First-principles data

* Sr8AuP5 (I-4, tetragonal): r2SCAN+rVV10 electrons per atom (filled shells, Au 5d) 9.9, band centre from the valence band top (filled shells, Au 5d) -4.16 eV, electrons per atom (filled shells, P 3p) 4.9, band centre from the valence band top (filled shells, P 3p) -0.90 eV
* pyrochlore La2Ti2O7 (Fd-3m), electrons: HSE06 + spin-orbit coupling highest power factor over relaxation time (with a coefficient of at least 100 microvolt per K, 300 K) 7.8 ×10¹⁰ W/(m K² s)
* RhIr5 (P4/mmm, tetragonal): r²SCAN shear modulus 227 GPa, Young's modulus 563 GPa, Poisson ratio 0.24, density 20.9 g/cm³, hydrostatic bulk modulus 363 GPa, universal anisotropy index 0.17
* Pd8GaSb2 (Immm, orthorhombic): r²SCAN colour CIELAB (L*) 81, colour CIELAB (a*) 0.00, colour CIELAB (b*) 4, colour CIELAB (C*) 4
* PbBi14TcAs8S12 (Cm): r2SCAN+rVV10 density 7.46 g/cm³, energy above competing phases 110 meV/atom, cohesive energy 3.17 eV/atom
* CsPbBr3 (I4/mcm, tetragonal): PET-OMAD-S (machine-learned potential) volume 39.1 Å³ per atom; vs experiment: CsPbBr3 (Pnma): volume 39.66 Å³/atom (293 K, diffraction)
* Ba2PtAu (Amm2, orthorhombic), at p = 3 GPa: optB88-vdW density of states within about 0.2 eV of the Fermi level 0.512 states/eV per atom, mean Fermi velocity 5.552 10⁵ m/s
* CaCo4As2 (P4_2/mnm, tetragonal): r²SCAN formation energy -0.33 eV per atom
* CsYP2Se6 (P312), (0001) surface, another cut: r2SCAN+rVV10 (remark: perhaps lowered by a distortion) surface energy 0.34 J/m²
* BaZnSn (P6_3/mmc, hexagonal), hole carriers: r2SCAN + spin-orbit coupling (remark: The undoped crystal's own electrons and holes change the coefficient by 10 μV/K or more up to 10²⁰ per cm³ at 300 K, up to 10²⁰ at 600 K and up to 10²¹ at 900 K, and the second set's often at heavier doping and lower temperature too. Those values, of which some even have their sign reversed, hang on the overlap, and on giving electrons and holes the same relaxation time. r2SCAN can close a real gap) highest power factor over relaxation time (300 K) 1.1 ×10¹⁰ W/(m K² s), highest power factor over relaxation time (600 K) 4.5 ×10¹⁰ W/(m K² s), highest power factor over relaxation time (900 K) 8.7 ×10¹⁰ W/(m K² s)
* Mn2O3 (R-3, rhombohedral): r2SCAN+U effective density of valence states at 300 K 5.7e+19 per cm³, distance to the next valence band of its spin 0.00 eV, distance to the valence top of the other spin 1.25 eV
* Mg3WN4 (Pmn2_1, orthorhombic), N vacancy, Wyckoff position 2a (0, 0.14, 0.6): r2SCAN with HSE06 band edges (remark: further charges may be stable) zero phonon line (hole capture at charge 0) 3.22 eV, relaxation energy (hole capture at charge 0) 0.59 eV, mean phonon energy (hole capture at charge 0) 74 meV, lower bound on the Huang Rhys factor (hole capture at charge 0) 8.0, classical barrier to nonradiative capture (hole capture at charge 0) 2.96 eV, emission peak if radiative (hole capture at charge 0) 2.64 eV
* P42/mnm MgF2(100) on Im-3m Ta(100): r2SCAN+rVV10 (remark: this method missed its lab check) static permittivity of the film along the normal 5.35
* LaRuPtGe2 (P4/nmm): r²SCAN unscreened plasma energy of free electrons 3.71 eV, least unscreened plasma energy over polarisations 2.61 eV, lowest plasmon 13.70 eV, plasmonic quality −ε1/ε2 at 633 nm 0.02, sunlight absorbed by an opaque piece 45 %, daylight through a 10 nm film 28 %
* EuAuGe (Imm2, orthorhombic): r²SCAN bulk modulus 72 GPa
* Ag4SrP2 (R-3m): AM05 formation energy -0.29 eV per atom
* ordered Mg0.5Cd0.5Br2 (R-3m, rhombohedral): HSE06 calculated band gap 4.51 eV
* sodium iodide (100) [Fm-3m]/MgSe2(100) [Pa-3] interface: r2SCAN+rVV10 with HSE06 band edges valence offset (film less substrate) -0.972 eV, conduction offset (film less substrate) 0.831 eV
* Cu2NiPt (P4/mmm, tetragonal): EAM (force field) shear modulus (Hill average) 58.97 GPa, Young's modulus (Hill average) 159.5 GPa, elastic constant C11 229.3 GPa, elastic constant C12 172.0 GPa, elastic constant C13 154.8 GPa, elastic constant C33 208.1 GPa
* CmBr2 (P6_3/mmc, hexagonal): r2SCAN+rVV10 net moment 0.00 μB per formula unit
* Zr2Mn3Ga (R-3m, rhombohedral): r²SCAN electrons per atom (filled shells, Ga 4p) 2.8, band centre from the Fermi level (filled shells, Ga 4p) -2.95 eV
* ordered Mg0.5Zn0.5S (P-4m2, tetragonal), temperature: 300: r²SCAN lattice thermal conductivity in its best direction at 300 K by the Boltzmann equation in r2SCAN 18.80 W/(m K), mean lattice thermal conductivity with one isotope of each element at 300 K by the Boltzmann equation in r2SCAN 18.48 W/(m K), share of the heat-carrying phonons' scattering that is by four-phonon collisions at 300 K by the Boltzmann equation in r2SCAN 9.5 %, free path beyond which half of the heat is carried at 300 K by the Boltzmann equation in r2SCAN 95.6 nm, lattice thermal conductivity along a at 300 K by the Boltzmann equation in r2SCAN 18.80 W/(m K), lattice thermal conductivity along b at 300 K by the Boltzmann equation in r2SCAN 18.80 W/(m K)
* CaGe2 (P-3m1, trigonal): r²SCAN states at the Fermi level per eV per atom of its element (Ca 3d) 0.19, states at the Fermi level per eV per atom of its element (Ge 4s) 0.017, states at the Fermi level per eV per atom of its element (Ge 4p) 0.057
* TiFe4Zn (F-43m, cubic), biaxially strained by -0.8% in the (110) plane: PET-OMat-S (machine-learned potential) energy relative to the unstrained cell 1.594 meV/atom, mean in-plane stress, positive in tension -2.574 GPa